{"compound": "Hf5Si3", "space_group": "P63/mcm", "method": "r²SCAN", "incompressibility [GPa]": 147}
{"compound": "Rb3NpO4(OH)2·H2O", "space_group": "P21/c", "method": "r²SCAN", "incompressibility [GPa]": 29}
{"compound": "IrPt₄Zn₅", "space_group": "P4/mmm, No. 123", "method": "r²SCAN", "incompressibility [GPa]": 202}
{"compound": "Pr₂SnS₅", "space_group": "Pbam, No. 55", "method": "r²SCAN", "incompressibility [GPa]": 74}
{"compound": "Nd6Si4S17", "space_group": "P-1", "method": "r²SCAN", "incompressibility [GPa]": 52}
{"compound": "Cr3C2", "space_group": "Cmcm", "measured": "Cr3C2 (Pnma): bulk modulus = 292 GPa (powder, synchrotron XRD in a diamond anvil cell to 44.5 GPa)", "method": "r²SCAN", "incompressibility [GPa]": 237}
{"compound": "Si2Ge3C3", "space_group": "Cm", "method": "GFN1-xTB (tight binding)", "incompressibility [GPa]": 133}
{"compound": "La₆AsP₃Se₂", "space_group": "C2/m, No. 12", "method": "r²SCAN+rVV10", "incompressibility [GPa]": 77}
{"compound": "Ti₃Al", "space_group": "I4/mmm, No. 139", "measured": "Ti3Al (P63/mmc): bulk modulus = 113 GPa", "method": "r²SCAN", "incompressibility [GPa]": 111}
{"compound": "Ir₂Pt₃", "space_group": "R3̄m, No. 166", "method": "r²SCAN", "incompressibility [GPa]": 306}
{"compound": "CaPt3Ga2", "space_group": "P6/mmm", "method": "r²SCAN", "incompressibility [GPa]": 149}
{"compound": "SrIn2(P2O7)2", "space_group": "C2/c", "method": "r²SCAN", "incompressibility [GPa]": 85}
{"compound": "Pb₆MoO₆(BO₃)₂", "space_group": "Cmcm, No. 63", "method": "r²SCAN+rVV10", "incompressibility [GPa]": 44}
{"compound": "NiPt₂O₆", "space_group": "P3̄1m, No. 162", "method": "r²SCAN+U", "incompressibility [GPa]": 167}
{"compound": "CsKSnSeS₂", "space_group": "C2/m, No. 12", "method": "r²SCAN+rVV10", "incompressibility [GPa]": 17}
{"compound": "eulytine (Bi₄Si₃O₁₂)", "method": "r²SCAN", "incompressibility [GPa]": 65}
{"compound": "La₂Al₃Sn", "space_group": "Pmm2, No. 25", "method": "r²SCAN", "incompressibility [GPa]": 66}
{"compound": "IrGe₂", "space_group": "Fm3̄m, No. 225", "method": "GGA-PBEsol", "incompressibility [GPa]": 157}
{"compound": "Zn₂HgSTe₂", "space_group": "Imm2, No. 44", "method": "Stillinger-Weber (force field)", "incompressibility [GPa]": 62}
{"compound": "SrCu2Al3", "space_group": "P6/mmm", "method": "GGA-PBEsol", "incompressibility [GPa]": 83}
{"compound": "BaNd2CoO5", "space_group": "Immm", "method": "r²SCAN+U", "incompressibility [GPa]": 130}
{"compound": "YScAu₄Al₂", "space_group": "R3̄m, No. 166", "method": "r²SCAN", "incompressibility [GPa]": 106}
{"compound": "Ca₂Pd₄AuSn₃", "space_group": "P4̄m2, No. 115", "method": "r²SCAN", "incompressibility [GPa]": 81}
{"compound": "AgVOF₄", "space_group": "P2₁/c, No. 14", "method": "r²SCAN", "incompressibility [GPa]": 27}
{"compound": "AgCu2AsTe4", "space_group": "I-42m", "method": "PET-OMAD-S (machine-learned potential)", "incompressibility [GPa]": 53}
{"compound": "ordered Mg₀.₅Zn₀.₅S₀.₂₅Te₀.₅Se₀.₂₅", "space_group": "Pm, No. 6", "method": "PET-OMAD-S (machine-learned potential)", "incompressibility [GPa]": 48}
{"compound": "alpha-PtO2", "space_group": "P-3m1", "measured": "PtO2 (Pa-3): bulk modulus = 314 GPa", "method": "r²SCAN+rVV10", "incompressibility [GPa]": 100}
{"compound": "Ag₂Cu₄Al", "space_group": "Imm2, No. 44", "method": "PET-OMAD-S (machine-learned potential)", "incompressibility [GPa]": 130}
{"compound": "ordered Hf₀.₅Zr₁.₅N₂Se", "space_group": "Cm, No. 8", "method": "GGA-PBEsol", "incompressibility [GPa]": 162}
{"compound": "Hf₃S₅Se", "space_group": "Cm, No. 8", "method": "rVV10", "incompressibility [GPa]": 38}
{"compound": "ordered HfSi₀.₅Ge₀.₅", "space_group": "P4/mmm, No. 123", "method": "LDA", "incompressibility [GPa]": 136}
{"compound": "Mo₂FeCo₃", "space_group": "P6₃/mmc, No. 194", "method": "r²SCAN", "incompressibility [GPa]": 222}